Crystal  Symmetry  System  Method  Remark  Bulk modulus [GPa]  measured
La-Ti-In compound La3TiIn12  P4/mmm, tetragonal  -  r²SCAN  -  55  -
Ti2O3F  Pnnm  -  r2SCAN+U  -  217  -
CrN (chromium nitride)  P6_3/mmc, hexagonal  -  r²SCAN  -  265  CrN (Pnma): bulk modulus 262 GPa (powder, 295 K, synchrotron XRD in a diamond-anvil cell)
Pd8In2Te  P4/mmm  -  r²SCAN  -  148  -
CrMn2GaC  P4/mmm  -  r²SCAN  -  146  -
cesium calcium yttrium bromide (CsCaYBr6)  P-31c, trigonal  -  r2SCAN+rVV10  -  11  -
Ti-Rh-Pt compound Ti2Rh3Pt3  Pmmm, orthorhombic  -  r²SCAN  -  260  -
Mg-In-Al compound MgInAl  Imma, orthorhombic  -  PET-OMAD-S (machine-learned potential)  -  48  -
Ru2HfAl  Fm-3m  -  r²SCAN  -  211  -
C49 zirconium disilicide  -  -  LAK  -  129  -
Mg2Ti3Pt23  P2/m  -  r²SCAN  -  233  -
Cu-Al compound CuAl  Pmmn, orthorhombic  -  r²SCAN  -  127  -
lanthanum scandium ruthenium germanide (LaScRuGe2)  I-4m2, tetragonal  -  r²SCAN  -  106  -
ScTiFe3Re  R3m  -  MACE-MPA-0 (machine-learned potential)  not the ground state  162  -
potassium copper sulfide (KCu4S3)  P4/mmm, tetragonal  -  r²SCAN  -  53  -
bixbyite In2O3  Ia-3  -  PBE  -  143  bulk modulus 194.24 GPa (cubic)
Ba3InN  C2/m  -  r2SCAN+rVV10  -  21  -
Ag2CaSnCl6  R3  -  PET-MAD-S 1.6 (machine-learned potential)  -  34  -
ZrCoRhIn  F-43m  -  r²SCAN  -  160  -
Sc-Cu-Ag-Au compound Sc4CuAgAu2  R-3m, rhombohedral  -  r²SCAN  -  105  -
calcium scandium antimonide (CaScSb)  I4/mmm, tetragonal  -  r2SCAN+rVV10  -  54  -
calcium manganese arsenide (CaMnAs)  P4/nmm, tetragonal  P = 4.5 GPa  PBEsol  -  96  -
V9Ir  C2/m  -  r²SCAN  -  218  -
Fe3Co2Rh3  R-3m  -  r²SCAN  -  211  -
AgHg2GaSe2S2  Fmm2  -  LDA  -  66  -
GdCu4In  F-43m  -  r²SCAN  -  114  -
Sr-Hg-Sn compound SrHgSn  P6_3mc, hexagonal  -  r²SCAN  -  37  -
H2InI5  P1, triclinic  -  rVV10  -  10  -
Sc2FeCuCo4C2  I4/mmm, tetragonal  -  r²SCAN  -  216  -
yttrium zinc rhodium oxide (Y2ZnRhO6)  P2_1/c, monoclinic  -  r²SCAN  -  184  -
NaAlSi2N4  Pc, monoclinic  -  r2SCAN+rVV10  -  197  -
α-calcium  -  -  PET-OMat, Reuss's bound at 300 K, on a structure that the potential relaxed and DFT didn't  -  16  bulk modulus 17.5 GPa (298 K)